We ran r²SCAN on Bi2Ga4O9 [Pbam] (gap: own, wavelength: 580, thickness: 500) and found that its calculated absorption onset relative to the band gap is 0.28 eV, its calculated Kane energy EP of the lowest direct interband transition is 0.00 eV, its n at 580 nm is 2.08 and its birefringence (λ = 580 nm) is 0.030. When it is measured, the refractive index is 2.113 (at 580 nm, middle principal value, prism method).
We ran an independent-particle absorption spectrum (r²SCAN, shifted to G0W0's gap) on NaScGeS4 [Pnma] (gap: G0W0, wavelength: 589, thickness: 500) and found that its calculated absorption onset relative to the band gap is 0.49 eV, its n at 589 nm is 2.37 and its birefringence (λ = 589 nm) is 0.095.
When CaLu2O4 [Pnma] (gap: own, wavelength: 589, thickness: 500) is calculated with r²SCAN, the calculated absorption onset relative to the band gap is 0.64 eV, the calculated Kane energy EP of the lowest direct interband transition is 0.00 eV, the n at 589 nm is 2.08 and the birefringence (λ = 589 nm) is 0.050.
When Ge5As4P25 [C2] is calculated with an independent-particle absorption spectrum (r²SCAN+rVV10, shifted to HSE06's gap), the calculated absorption onset relative to the band gap is 0.05 eV, the birefringence (λ = 589 nm) is 0.370 and the n at 589 nm is 3.62.
We ran an independent-particle absorption spectrum (r²SCAN, shifted to HSE06's gap) on Sr2SbAs3O12 [P-31m] (gap: HSE06, wavelength: 589, thickness: 500) and found that its calculated absorption onset relative to the band gap is 0.54 eV, its n at 589 nm is 1.80 and its birefringence (λ = 589 nm) is 0.047.